c-BP by r²SCAN → cell volume per atom 11.6 Å3/atom [lab value: volume = 11.68 Å³/atom (diffraction)]
cesium cobalt oxide Cs₅Co₂O₇ [No. 64] by r²SCAN+U → total magnetic moment per atom 0.07 Bohr magnetons per atom
scandium chromium boride ScCrB₄ [No. 65] by GGA-PBE → density 4.33 g/cm^3, energy relative to competing phases 8 meV/atom, E_coh 6.24 eV/atom, DOS at the Fermi level 0.07 per eV per atom
Y₂O₂(SO₄) [No. 15] by r²SCAN → E_ST (hole) 0.82 eV, position of the hole polaron level relative to the valence band edge 2.28 eV